Simulation summary

Task: estimate the r²SCAN+rVV10 result for Ba₂PdSi (space group R3m).
Answer: layer exfoliation energy 32.3 meV/Å², exfoliation energy E_exf 136 meV/atom, monolayer WF 2.64 eV, single-layer thickness (outermost atoms, center to center) 4.02 Å and relaxation strain of the exfoliated layer 1.9 %

Q: What does r2SCAN meta-GGA give for Ni₂Pt₃ (space group C2/m)?
A: The net spin moment is 0.59 μ_B/atom.

Q: What does r²SCAN+U give for Co₂CrV₃(PO₄)₆ (space group P1)?
A: The elastic constant C24 is -4.6 GPa, the elastic constant C25 is -1.2 GPa, the elastic constant C26 is -21.2 GPa, the elastic constant C34 is -12.5 GPa, the elastic constant C35 is -24.1 GPa and the elastic constant C36 is 1.5 GPa.

Q: What does r2SCAN meta-GGA give for W₂CoIr₅ (space group Amm2)?
A: The atomic volume is 14.1 Å³ per atom.

Q: What does r2SCAN meta-GGA give for Ba₃CuSi₂ (space group Pnma)?
A: The V_zz(Cu) is 8.51 ×10²¹ V/m², the EFG asymmetry (Cu) is 0.05, the modulus of the copper nuclear quadrupole coupling e²Qq/h is 45.3 MHz and the maximum copper nuclear quadrupole resonance (NQR) frequency is 22.7 MHz.

Task: estimate the r²SCAN+rVV10 result for the 1L-MoSi₂N₄/Sc (0001) interface.
Answer: ideal work of separation (unrelaxed) 0.783 J m-2, vertical distance between the monolayer and the surface 2.32 Å, work function Φ of the contact 3.61 eV and sheet-induced vacuum level shift -0.301 eV

Q: What does r²SCAN with HSE06 band edges give for Biᵢ in RbBiCr₄O₁₄ (space group P2₁/c) (remark: further charges may be stable)?
A: The ZPL for capture of a valence-band hole (initial charge state +1) is 1.88 eV, the lattice reorganization energy λ (h⁺ capture, initial q = +1) is 0.72 eV, the PL band maximum ħω_max for radiative capture of a VBM hole in charge state +1 is 1.16 eV and the photoluminescence linewidth at 300 K for recombination of a valence-band hole with the defect in charge state +1 is 0.55 eV.

Task: estimate the r2SCAN meta-GGA result for BaNi₃Al₂ (space group P6/mmm).
Answer: ħω_p (intraband, unscreened) 4.37 eV, minimum unscreened plasma energy over polarizations 2.62 eV, lowest plasmon energy 11.09 eV, −Re(ε)/Im(ε) at a wavelength of 633 nm 0.79, solar absorptivity of the opaque material 38 % and T_vis of a 10 nm film 45 %

Task: estimate the r²SCAN+U result for La₂ZnCoO₆ (space group R3̄).
Answer: energy above the convex hull 0.0 meV/atom and ρ_calc 7.13 g/cc

Q: What does HSE06 hybrid DFT give for Cu₂HgSiSe₄ (space group I4̄2m)?
A: The calculated VBM–CBM gap is 0.93 eV.

Task: estimate the r2SCAN meta-GGA result for Cs2SrIrO6 (space group Fm-3m).
Answer: magnetisation μ_0M 0.061 T and spin polarization at the Fermi level 72 %

Q: What does HSE06+D3(BJ) give for tantalum(IV) selenide (space group R3̄m) (+3% biaxial strain in the (0001) plane)?
A: The atomic volume is 21.7 Å³ per atom.
In the lab, unstrained TaSe2 (P63/mmc) shows a volume of 21.75 Å³/atom (diffraction).

Task: estimate the r2SCAN meta-GGA result for potassium tetrafluorogallate (space group Pnma).
Answer: atomic volume 14.5 Å³ per atom
As measured, it has a volume of 14.56 Å³/atom (diffraction).

Q: What does RPBE give for the (111) YNi₄Zn surface (space group F4̄3m)?
A: The RPBE E_ads(N₂, molecular) is -0.29 eV.

Q: What does r²SCAN+U give for FrZnVF6 (space group Imma)?
A: The electron density-of-states effective mass is 27 mₑ, the conduction band effective density of states N_c at 300 K is 3.5e+21 cm^-3, the splitting between the lowest CB and the next like-spin CB is 1.23 eV, the hole effective mass m_p* is 47 mₑ, the m_dh* is 20 mₑ and the VB effective density of states at 300 K is 2.2e+21 cm^-3.

Q: What does r2SCAN meta-GGA give for LaHfPd₄Al₂ (space group P6̄m2)?
A: The C_abs/V of a small sphere in water (400–700 nm) is 19 μm²/μm³ and the C_abs/V of a small sphere in water (700–1350 nm) is 7.6 μm²/μm³.

Task: estimate the r²SCAN+rVV10 result for In₂TaCl₆ (space group I4/mmm).
Answer: in-plane (ab) electron effective mass 2.0 mₑ and c-axis electron effective mass 1.5 mₑ

Task: estimate the r²SCAN+rVV10 result for Nb₂B₃ (010) (Cmcm)/TiRe (110) (Pm3̄m).
Answer: work of separation 4.54 J m-2, minimum interfacial distance 2.56 Å and contact potential difference Φ(Nb₂B₃) − Φ(TiRe) -0.64 eV

Q: What does r2SCAN meta-GGA give for Na₂ZrTeO₆ (space group R3̄)?
A: The formation energy per atom is -2.24 eV per atom.

Task: estimate the r2SCAN meta-GGA result for TiPt₇ (space group I4/mmm).
Answer: formation energy per atom -0.51 eV per atom

Task: estimate the r²SCAN+rVV10 result for Cs (110) (Im3̄m)/As₂Se₃ (010) (P2₁/c) (remark: this method failed a lab check: work of separation).
Answer: work of separation 1.02 J m-2

Task: estimate the r²SCAN+rVV10 result for amorphous Ga24Sb18Se33Te25 (remark: a learned potential made the glass; this method failed its lab check; its conductivities tend to be low).
Answer: Allen-Feldman thermal conductivity at 100 K 0.144 W m⁻¹ K⁻¹, Allen-Feldman thermal conductivity at 150 K 0.153 W m⁻¹ K⁻¹, Allen-Feldman thermal conductivity at 200 K 0.156 W m⁻¹ K⁻¹, Allen-Feldman thermal conductivity at 250 K 0.158 W m⁻¹ K⁻¹, Allen-Feldman thermal conductivity at 400 K 0.160 W m⁻¹ K⁻¹ and Allen-Feldman thermal conductivity at 500 K 0.161 W m⁻¹ K⁻¹

Q: What does r2SCAN meta-GGA give for Liᵢ-Li_Zn in wurtzite zinc monoxide (space group P6₃mc) (remark: Li_Zn probably holds its hole too weakly here)?
A: The association energy ((Li_Zn-Liᵢ) (q = 0) formed from Li_Zn (q = -1) + Liᵢ (q = +1), energy cost of separating the pair) is 0.82 eV.

Task: estimate the r²SCAN+U result for Ba₃MnTa₄O₁₅ (space group P4/mbm).
Answer: c-axis electron effective mass 0.21 mₑ

Q: What does r2SCAN meta-GGA give for 14H-SiC (space group P3m1) (at 600 K)?
A: The phonon frequency at 50% of cumulative κ_lat (grain size 100 nm) is 290 cm⁻¹ and the phonon frequency at 90% of cumulative κ_lat (grain size 100 nm) is 477 cm⁻¹.

Q: What does r²SCAN+rVV10 with HSE06 band edges give for the PbTiO₃ (210) (P4mm)/SrAgP (101̄0) (P6₃/mmc) heterointerface?
A: The valence band offset of PbTiO₃ with respect to SrAgP is -2.55 eV and the conduction band offset of PbTiO₃ with respect to SrAgP is -0.63 eV.

Q: What does r²SCAN and r²SCAN+rVV10 give for BaSrMgSbP (space group Cmc2₁) (remark: signs depend on the cell's orientation)?
A: The clamped-ion electro-optic coefficient r33 is 1.85 pm/V, the clamped-ion electro-optic coefficient r42 is -0.02 pm/V, the clamped-ion electro-optic coefficient r13 is -0.03 pm/V, the clamped-ion electro-optic coefficient r51 is -0.03 pm/V and the clamped-ion electro-optic coefficient r23 is -0.02 pm/V.

Q: What does r²SCAN+U shifted to the HSE06 gap give for Li₃Fe₂(PO₄)₂F₂ (space group P1̄)?
A: The long-wavelength refractive index is 1.74, the electronic part of the relative permittivity (ε_el) is 3.02, the refractive index n (λ = 589 nm) is 1.87, the double refraction at long wavelengths is 0.121, the 589 nm birefringence is 0.274 and the direct optical absorption onset E_onset at 1 μm⁻¹ is 2.13 eV.

Task: estimate the r2SCAN meta-GGA result for Cd₂UO₅ (space group C2/c) (at 300 K).
Answer: intragranular κ_lat along the a axis (grain size 100 nm) 1.5 W m⁻¹ K⁻¹, single-grain lattice thermal conductivity κ_l (b axis, 100 nm grain) 1.3 W m⁻¹ K⁻¹ and κ_L ∥ c (within one 100 nm grain) 1.1 W m⁻¹ K⁻¹

Q: What does r²SCAN+rVV10 give for TaBSe (space group R3̄m)?
A: The reflectivity for light of wavelength 450 nm is 42 %, the reflectivity for light of wavelength 550 nm is 39 %, the reflectivity for light of wavelength 633 nm is 46 % and the reflectivity for light of wavelength 650 nm is 47 %.

Q: What does r2SCAN meta-GGA give for Ag3PO4 (space group C2/c)?
A: The linear pressure coefficient of E_g is -19.7 meV/GPa, the calculated band-gap deformation potential dE_g/d ln V is 1.55 eV and the bulk modulus −V(∂P/∂V) is 78.8 GPa.

Q: What does r²SCAN+rVV10 give for the 99Ru Mössbauer spectrum of C₁₄H₁₃BN₆ORuS (space group P1̄)?
A: The chemical isomer shift of Ru relative to ruthenium metal is -0.21 mm/s, the Ru quadrupole interaction eQV_zz is 0.73 mm/s, the V_zz(Ru) is 9.46 ×10²¹ V/m² and the EFG asymmetry (Ru) is 0.41.